First-principles data

## Cm₂Tl₃Pb₃ in Pmmm, orthorhombic
DFT (r2SCAN) results
energy above the convex hull: 0.0 meV/atom
energy of cohesion: 3.11 eV atom⁻¹
total DOS at the Fermi energy: 0.52 per eV per atom
bare Sommerfeld coefficient: 1.49 ×10⁻⁴ k_B/K per atom
density: 12.74 g/cc
total magnetic moment: 0.00 μB per formula unit

## Pt in Fm3̄m, cubic
DFT (PBEsol) results
αV/3 (300 K): 8.299 ppm/°C
macroscopic Grüneisen parameter at room temperature: 2.578
heat capacity Cp at room temperature: 25.79 J/(mol K)
entropy at 298.15 K: 40.91 J/(mol K)
lab value: linear thermal expansion coefficient 8.9 10⁻⁶/K (298 K, bulk), Grüneisen parameter 2.54 (derived from expansion, compressibility and heat capacity), heat capacity 25.9 J/(mol K) (fcc, 298 K), standard entropy 41.6 J/(mol K) (298.15 K, evaluated compilation)